Computed values

HfZrTiN₃ (#156) / MACE-MPA-0 (machine-learned potential) / lowest optical phonon at the zone centre (negative if imaginary) 102.0 cm⁻¹
AgSr₂CuO₄ (#123) / r2SCAN meta-GGA / density 6.10 g/cm³ / cohesive energy 4.53 eV/atom / states at Fermi level 0.15 per eV per atom
Cs₂BiInBr₆ (#148) / r²SCAN+rVV10 / density 4.51 g/cm³ / energy above competing phases 66 meV/atom / cohesive energy 2.90 eV/atom
GeTiO3 (R-3), sheet, 2 layers / DFT-LDA / cleavage energy 0.21 J/m2
AsPSe₃ (#143) / r2SCAN meta-GGA / energy of formation -0.02 eV/atom
Lu₂HgO₂Cl₄ (#164), start: r²SCAN / GW (G0W0 from r²SCAN) / theoretical band gap 4.54 eV
niobium oxide dibromide (NbOBr₂) (#5) / r²SCAN+rVV10 / theoretical least direct gap 1.24 eV
manganese pyroarsenate (Mn₂As₂O₇) (#12) / PBEsol+DMFT at 600 K, paramagnetic / largest instantaneous local moment along one axis by DMFT 4.88 μB / paramagnet's largest lasting local moment along one axis by DMFT 4.9 μB / gap of the paramagnet by DMFT 3.3 eV
Sb2SiS2F6 (C2) / r²SCAN+rVV10 / volume 18.4 Å³/atom
inverse spinel nickel ferrite (#74), transition: Curie / r²SCAN linear response, mean field / mean-field Curie temperature by linear response 1154 K
MnRuF₆ (#148) / r²SCAN+U / density 4.23 g/cm³ / energy above competing phases -60 meV/atom
K₂Zn₃(SeO₃)₄ (#15) / r²SCAN+rVV10 / density 3.95 g/cm³ / energy above competing phases 4 meV/atom / cohesive energy 3.83 eV/atom; vs observed: density 3.89 g/cm³ (calculated from X-ray cell)
TlV(SO₄)₂ (#12) / r²SCAN+U / energy of formation -1.77 eV/atom
K₄ZnAs₂ (#166) / r2SCAN meta-GGA / energy of formation -0.59 eV/atom
Na₂HgO₂ (#139), (001) biaxial strain, ε = -1.5% / PET-OMat-S (machine-learned potential) / volume 15.7 Å³/atom; vs observed: unstrained Na2HgO2 (I4/mmm): volume 15.49 Å³/atom (diffraction)
PbSb2O6-type strontium metaantimonate / DFT (PBEsol) (remark: without LO-TO splitting) / top optical phonon 648 cm-1
BaPdSn₃ (#107) / r²SCAN+rVV10 / density 7.42 g/cm³ / energy above competing phases -60 meV/atom / cohesive energy 4.12 eV/atom / states at Fermi level 0.35 per eV per atom
NaFe₂Al₆Si₃ (#191) / r2SCAN meta-GGA / volume 16.0 Å³/atom
Hg₃Ge₃Si₅O₁₇ (#1) / an independent-particle absorption spectrum (r²SCAN, shifted to HSE06's gap) / birefringence at 589 nm 0.443 / refractive index at 589 nm 1.77 / theoretical height of the onset of absorption above the band gap 0.10 eV
zircon (ZrSiO₄), at 10 gigapascals / HSE06@PBE / theoretical band gap 7.12 eV; vs observed: ZrSiO4 (I41/amd) at ambient pressure: band gap 7.1 eV (estimate from synchrotron-excited luminescence spectra)
cadmium zirconate (CdZrO₃) (#148) / DFT-LDA / theoretical band gap 3.25 eV
2H-vanadium disulfide, 2D sheet, 2L / DFT-LDA (remark: doubtful) / cleavage energy 0.42 J/m2
alpha-manganese sulfate, start: r²SCAN / spin-polarised G0W0 from r²SCAN / margin from the conduction edge up to the lowest empty d level by G0W0 from r2SCAN 0.47 eV
Cs₂CaOsH₆ (#225) / r²SCAN+rVV10 / volume 14.9 Å³/atom
rhombohedral calcium uranate / r2SCAN meta-GGA / bulk modulus 154 GPa
stibioclaudetite (SbAsO₃) (#14) / HSE06 hybrid DFT / theoretical band gap 4.40 eV
MoW₃S₈ (#44), neutral S vacancy (VS) (site 2 of 4), 24-atom host supercell / HSEsol (remark: doubtful: the step to a band edge, which was taken from another method's bands, may not hold here) / theoretical widest gap near the Fermi level 0.918 eV / theoretical gap between filled and empty levels 0.918 eV; vs observed: Mo0.25W0.75S2 (alloy, P63/mmc): band gap 2.27 eV (1 layer, 300 K, scanning tunnelling spectroscopy)
Ca3Ir4Ga4 (I-43m) / r2SCAN meta-GGA / density 8.77 g/cm³ / energy above competing phases 3 meV/atom / cohesive energy 4.86 eV/atom / states at Fermi level 0.39 per eV per atom
SrZnSi (#194) / r2SCAN meta-GGA / width of the hyperbolic range of photon energy 0.00 eV / chroma C* 14 / lightness L* 75 / redness a* -4 / yellowness b* 13 / least plasma energy over polarisations 0.95 eV
indium monoselenide (InSe) (#160), 2D sheet, 1-layer-thick film / PET-OMat-S+D3(BJ) (machine-learned potential) / cleavage energy 0.31 J/m2
TaNbN₂ (#187) / DFT (PBEsol) / bulk modulus 350 GPa
NH4VCl3 (Cmcm) / r²SCAN+rVV10 / density 2.36 g/cm³ / energy above competing phases -4 meV/atom / cohesive energy 3.62 eV/atom